Computed values

| formula | symmetry | experimental value | method | result |
|---|---|---|---|---|
| Rh6Mn5Si | Immm | - | r²SCAN | ΔE_hull 0.0 meV atom⁻¹; atomization energy per atom 5.02 eV/atom; DOS(E_F) 0.45 per eV per atom; Sommerfeld parameter γ from the bare DOS at E_F 12.7 mJ/(mol K²); crystal density 9.28 g/cc |
| BiBa6Po2I3 | C2/m | - | r²SCAN+rVV10 | ΔE_hull 0.0 meV atom⁻¹; atomization energy per atom 3.79 eV/atom; DOS(E_F) 0.38 per eV per atom; Sommerfeld parameter γ from the bare DOS at E_F 10.7 mJ/(mol K²); crystal density 5.74 g/cc; formation energy with SOC -1.653 eV/atom |
| RhNiSc3 | P21/m | - | r²SCAN | ΔE_hull 50 meV atom⁻¹; atomization energy per atom 5.02 eV/atom; DOS(E_F) 0.64 per eV per atom; Sommerfeld parameter γ from the bare DOS at E_F 7.55 mJ/(mol K²); crystal density 5.31 g/cc |
| AmSe | Fm-3m | - | r²SCAN+rVV10 | ΔE_hull 0.0 meV atom⁻¹; atomization energy per atom 4.77 eV/atom; DOS(E_F) 0.28 per eV per atom; Sommerfeld parameter γ from the bare DOS at E_F 1.32 mJ/(mol K²); crystal density 9.91 g/cc; formation energy with SOC -2.064 eV/atom |
| Cu3PtLa2 | Fmmm | - | r²SCAN | ΔE_hull 26 meV atom⁻¹; atomization energy per atom 4.71 eV/atom; DOS(E_F) 0.78 per eV per atom; Sommerfeld parameter γ from the bare DOS at E_F 11.10 mJ/(mol K²); crystal density 8.71 g/cc; formation energy with SOC -0.501 eV/atom |
| BaLaS2 | P63/mmc | - | r²SCAN+rVV10 | ΔE_hull 50 meV atom⁻¹; atomization energy per atom 5.56 eV/atom; DOS(E_F) 0.47 per eV per atom; Sommerfeld parameter γ from the bare DOS at E_F 4.44 mJ/(mol K²); crystal density 4.99 g/cc |
| Ni2RhS4 | P-1 | - | r²SCAN | ΔE_hull 44 meV atom⁻¹; atomization energy per atom 4.29 eV/atom; DOS(E_F) 0.30 per eV per atom; Sommerfeld parameter γ from the bare DOS at E_F 4.97 mJ/(mol K²); crystal density 5.40 g/cc |
| PtMg6 | Cmcm | PtMg6 (F-43m): formation enthalpy = -206.5 kJ/mol (powder, 298 K, solution calorimetry) | r²SCAN | ΔE_hull 7 meV atom⁻¹; atomization energy per atom 2.62 eV/atom; DOS(E_F) 0.36 per eV per atom; Sommerfeld parameter γ from the bare DOS at E_F 5.95 mJ/(mol K²); crystal density 3.96 g/cc; formation energy with SOC -0.338 eV/atom |
| CuCoY2 | Amm2 | - | r²SCAN | ΔE_hull 54 meV atom⁻¹; atomization energy per atom 4.34 eV/atom; DOS(E_F) 0.70 per eV per atom; Sommerfeld parameter γ from the bare DOS at E_F 6.60 mJ/(mol K²); crystal density 5.94 g/cc |
| Ga2Al5 | R-3m | - | r²SCAN | ΔE_hull 156 meV atom⁻¹; atomization energy per atom 3.22 eV/atom; DOS(E_F) 0.39 per eV per atom; Sommerfeld parameter γ from the bare DOS at E_F 6.44 mJ/(mol K²); crystal density 3.90 g/cc |
| BaYPd4In2 | P-6m2 | - | r²SCAN | ΔE_hull 23 meV atom⁻¹; atomization energy per atom 4.19 eV/atom; DOS(E_F) 0.48 per eV per atom; Sommerfeld parameter γ from the bare DOS at E_F 9.04 mJ/(mol K²); crystal density 8.00 g/cc |
| Al3Ga4AgBa2 | P-4m2 | - | r²SCAN | ΔE_hull 35 meV atom⁻¹; atomization energy per atom 3.30 eV/atom; DOS(E_F) 0.35 per eV per atom; Sommerfeld parameter γ from the bare DOS at E_F 8.2 mJ/(mol K²); crystal density 5.39 g/cc |
| MnNi3Se8 | R-3m | - | r²SCAN+rVV10 | ΔE_hull 42 meV atom⁻¹; atomization energy per atom 3.71 eV/atom; DOS(E_F) 0.35 per eV per atom; Sommerfeld parameter γ from the bare DOS at E_F 10.1 mJ/(mol K²); crystal density 6.04 g/cc |
| Ga4Co5Cr | P4/mmm | - | r²SCAN | ΔE_hull 30 meV atom⁻¹; atomization energy per atom 3.97 eV/atom; DOS(E_F) 0.38 per eV per atom; Sommerfeld parameter γ from the bare DOS at E_F 8.9 mJ/(mol K²); crystal density 8.96 g/cc |
| Zn3Ir4Zr2 | C2/m | - | r²SCAN | ΔE_hull 71 meV atom⁻¹; atomization energy per atom 5.53 eV/atom; DOS(E_F) 0.38 per eV per atom; Sommerfeld parameter γ from the bare DOS at E_F 8.10 mJ/(mol K²); crystal density 13.7 g/cc; formation energy with SOC -0.594 eV/atom |
| Ag2TiZrGe4 | P4mm | - | r²SCAN | ΔE_hull 125 meV atom⁻¹; atomization energy per atom 4.24 eV/atom; DOS(E_F) 0.41 per eV per atom; Sommerfeld parameter γ from the bare DOS at E_F 7.68 mJ/(mol K²); crystal density 7.74 g/cc |
| InNi2O4 | Fd-3m | - | r²SCAN+U | ΔE_hull 63 meV atom⁻¹; DOS(E_F) 0.41 per eV per atom; Sommerfeld parameter γ from the bare DOS at E_F 6.79 mJ/(mol K²); crystal density 6.35 g/cc |
| Zr2Cr4Ni3C3 | C2/c | - | r²SCAN | ΔE_hull 65 meV atom⁻¹; atomization energy per atom 5.45 eV/atom; DOS(E_F) 0.59 per eV per atom; Sommerfeld parameter γ from the bare DOS at E_F 16.6 mJ/(mol K²); crystal density 7.14 g/cc |
| Co9MoV2 | P4/mmm | - | r²SCAN | ΔE_hull 98 meV atom⁻¹; atomization energy per atom 4.75 eV/atom; DOS(E_F) 0.50 per eV per atom; Sommerfeld parameter γ from the bare DOS at E_F 14.0 mJ/(mol K²); crystal density 9.18 g/cc |
| PtPd14V | P4/mmm | - | r²SCAN | ΔE_hull 16 meV atom⁻¹; atomization energy per atom 4.33 eV/atom; DOS(E_F) 1.22 per eV per atom; Sommerfeld parameter γ from the bare DOS at E_F 46.1 mJ/(mol K²); crystal density 12.13 g/cc; formation energy with SOC -0.098 eV/atom |
| Al2CuS4 | Fd-3m | - | r²SCAN | ΔE_hull 47 meV atom⁻¹; atomization energy per atom 4.23 eV/atom; DOS(E_F) 0.53 per eV per atom; Sommerfeld parameter γ from the bare DOS at E_F 8.68 mJ/(mol K²); crystal density 3.36 g/cc |
| NiAgTe | P4/nmm | - | r²SCAN | ΔE_hull 111 meV atom⁻¹; atomization energy per atom 3.28 eV/atom; DOS(E_F) 0.52 per eV per atom; Sommerfeld parameter γ from the bare DOS at E_F 3.69 mJ/(mol K²); crystal density 8.74 g/cc; formation energy with SOC -0.012 eV/atom |
| Mg4Ag5Zn | P4/mmm | - | r²SCAN | ΔE_hull 5 meV atom⁻¹; atomization energy per atom 2.44 eV/atom; DOS(E_F) 0.26 per eV per atom; Sommerfeld parameter γ from the bare DOS at E_F 6.2 mJ/(mol K²); crystal density 6.67 g/cc |
| Ni16Hf6Ge7 | Fm-3m | - | r²SCAN | ΔE_hull 0.0 meV atom⁻¹; atomization energy per atom 5.41 eV/atom; DOS(E_F) 0.52 per eV per atom; Sommerfeld parameter γ from the bare DOS at E_F 35.7 mJ/(mol K²); crystal density 10.99 g/cc; formation energy with SOC -0.593 eV/atom |